Computed values

Y₄Ir₃Au (P4/mmm, No. 123), at a pressure of 6 GPa | r2SCAN | calculated bandgap energy: 0.00 eV
InAl₃AsSb₃ (Cm, No. 8) | HSE06 | calculated bandgap energy: 0.99 eV
Ga₂SeTe₂ (Imm2, No. 44), +1% (001) biaxial strain | LDA (remark: doubtful: the k-points may have missed a band edge, or a crossing of bands) | calculated bandgap energy: 0.80 eV [measured: unstrained Ga2SeTe2 (defect zincblende with ordered vacancy planes, F-43m): band gap = 1.22 eV (optical transmission and reflectance)]
Cu2NiSe2 (Ibam) | r2SCAN | calculated bandgap energy: 0.00 eV